Simulation summary

| formula | symmetry | system | expt. | functional | remark | result |
|---|---|---|---|---|---|---|
| hexagonal Zr2Mn3Ni | P63/mmc, No. 194 | - | - | DFT-r2SCAN | - | crystal density 6.96 g/cc; formation energy with respect to competing phases 7 meV atom⁻¹; cohesion energy 4.53 eV atom⁻¹; N(EF) 0.79 per eV per atom |
| Ba3CaNi | R-3m | - | - | DFT-HSE06 | - | mean density of states in a window of roughly ±0.4 eV centred on EF 0.692 states/eV per atom |
| glassy GeSeS (atomic ratio Ge:Se:S = 12:54:34) | - | - | - | DFT-r2SCAN | a learned potential made the glass | static k value 6.781 |
| triclinic Bi7Ir(PO4)8 | P1, No. 1 | - | - | r2SCAN+rVV10 | - | E_f -2.0 eV atom⁻¹ |
| CdS(10-10) [P63mc] on a Ca2GeO4(101) [Pnma] substrate | - | - | - | r2SCAN+rVV10 | - | work of separation W_sep 1.01 J/m^2; closest atomic contact across the interface 2.21 Å; interfacial dipole energy 2.73 eV |
| gallium(III) nitride (GaN) | - | Si-F pair (Si_Ga–F_N) | - | DFT-r2SCAN | - | metastable triple donor level (+2/+3) above Ev 1.65 eV; metastable double donor level (+1/+2) above Ev 1.33 eV |
| orthorhombic ZrPdGe | Pnma, No. 62 | - | - | DFT-r2SCAN | - | minimum coincidence cell area on a diamond(001) substrate for lattice mismatch up to 2% 158 Å²; misfit strain for the best simple match to diamond(001) 10.2 % |
| monoclinic FeRuTe4 | P2/m, No. 10 | - | - | r2SCAN+SOC | The undoped crystal's own electrons and holes change the coefficient by 10 μV/K or more up to 10¹⁹ per cm³ at 600 K and up to 10²⁰ at 900 K, and the second set's often at heavier doping and lower temperature too. Those values hang on the gap, and on giving electrons and holes the same relaxation time. r2SCAN usually makes a gap too narrow | intrinsic Seebeck coefficient along the least conductive principal axis at room temperature 321 μV K⁻¹; intrinsic Seebeck coefficient along the least conductive principal axis at 600 K 120 μV K⁻¹; intrinsic Seebeck coefficient along the least conductive principal axis at 900 K 44 μV K⁻¹ |
| trigonal cesium hexachlorotitanate (Cs2TiCl6) | P-3m1, No. 164 | - | Cs2TiCl6 (Fm-3m): optical gap = 2.54 eV (film, optical absorption onset) | RS-DDH | - | calculated bandgap energy 4.8 eV |
| orthorhombic SrAlON | Pca21, No. 29 | - | - | DFT-r2SCAN | - | NLO coefficient d_powder 1.60 pm/V; largest second-harmonic generation d coefficient for all-parallel polarisations 3.57 pm/V; Miller coefficient 0.069 pm/V |
| beta-gallium oxyhydroxide | Pmn21, No. 31 | - | - | DFT-r2SCAN | - | average on-site force constant of Ga 281 N/m; average on-site force constant of O 305 N/m; average on-site force constant of H 203 N/m |
| ZnFe2O4(100) [Fd-3m] on a Cu2ZnSiTe4(001) [I-42m] substrate | - | - | - | r2SCAN+rVV10 | - | work of separation W_sep 1.13 J/m^2; closest atomic contact across the interface 1.85 Å; interfacial dipole energy 1.41 eV |
| monoclinic Sn5Te6 | C2/m, No. 12 | - | - | the Boltzmann equation for a metal (on r2SCAN's electron-phonon coupling, with PBEsol's spin-orbit correction) | - | r2SCAN electron mean free path at room temperature, including any spin-orbit correction 3.1 nm; r2SCAN electron-phonon resistivity at room temperature, SOC-corrected where applicable 142.70 micro-ohm cm; r2SCAN square-wire resistivity ρ (w = 8 nm, T = 300 K, any SOC correction included) 177.1 micro-ohm cm; electron mean free time in the Drude model at room temperature 5.85 fs; ratio of worst-direction to best-direction resistivity in r2SCAN, after any SOC correction 1.18; r2SCAN electron-phonon resistivity at room temperature in the lowest-resistivity direction, including any SOC correction 132.40 micro-ohm cm |
| monoclinic C2H4AgN5O5 | Cc, No. 9 | - | - | r2SCAN+rVV10 | - | E_hull 408 meV atom⁻¹; cohesion energy 4.26 eV atom⁻¹; crystal density 2.88 g/cc |
| cubic ScPd2Zn | Fm-3m, No. 225 | - | - | DFT-r2SCAN | - | real part of the dielectric constant at a wavelength of 633 nm -1.9; ε2 at 633 nm 7.3 |
| L12 CrPt3 | Pm-3m, No. 221 | - | ordered moment = 2.22 μB (for Cr, 300 K, ordered alloy) | r2SCAN+SOC | - | mean density of states in a window of roughly ±0.2 eV centred on EF 1.204 states/eV per atom; maximum spin magnetic moment on a single atom 3.210 μ_B; highest atom-resolved orbital moment mL in absolute value 0.151 μ_B |
| Mg14MnVO16 | P4/mmm | - | - | r2SCAN+U | - | principal component of the electric field gradient at the manganese site -1.74 ×10²¹ V/m²; η of the EFG at Mn 0.00; magnitude of CQ(Mn) 13.9 MHz; highest pure quadrupole resonance frequency of manganese 4.16 MHz; principal component of the electric field gradient at the vanadium site -0.64 ×10²¹ V/m²; η of the EFG at V 0.00 |
| orthorhombic Al10Ge2O19 | Cmc21, No. 36 | - | - | DFT-r2SCAN | - | average frequency weighted by the Al partial VDOS 453 cm^-1; average frequency weighted by the Ge partial VDOS 296 cm^-1; average frequency weighted by the O partial VDOS 520 cm^-1 |
| rhombohedral Cu2(SO4)3 | R-3, No. 148 | - | - | DFT-r2SCAN | - | stiffness matrix element C15 -4.5 GPa |
| trigonal SrMg2As2 | P-3m1, No. 164 | - | - | HSE06+SOC | - | Seebeck coefficient α at 900 K without doping -367 μV K⁻¹ |
| tetragonal Fe2CoPtN | P4/mmm, No. 123 | - | - | DFT-r2SCAN | - | DOS at the Fermi level (SOC included) 0.57 per eV per atom; cohesive energy Ec including the spin-orbit interaction 4.95 eV atom⁻¹ |
| 9R copper | - | - | Cu (Fm-3m): volume = 11.58 Å³/atom (diffraction) | DFT-r2SCAN | - | volume 11 Å³ per atom |
| orthorhombic C3H2N6O2 | P212121, No. 19 | - | - | r2SCAN+rVV10 shifted to the HSE06 gap | - | direct absorption onset at α = 1 μm⁻¹ 5.09 eV; calculated absorption edge offset above Eg 0.02 eV; direct absorption onset at α = 10 μm⁻¹ 5.38 eV; α_dir(589 nm) 0.00 per μm; theoretical maximum power conversion efficiency of a 0.5 μm thick solar cell from direct absorption 0.0 % |
| orthorhombic La2CoPtGe4 | Amm2, No. 38 | - | - | DFT-r2SCAN | - | stiffness matrix element C11 160 GPa; stiffness matrix element C12 63.7 GPa; stiffness matrix element C13 73.5 GPa; stiffness matrix element C22 148 GPa; stiffness matrix element C23 60.8 GPa; stiffness matrix element C33 160 GPa |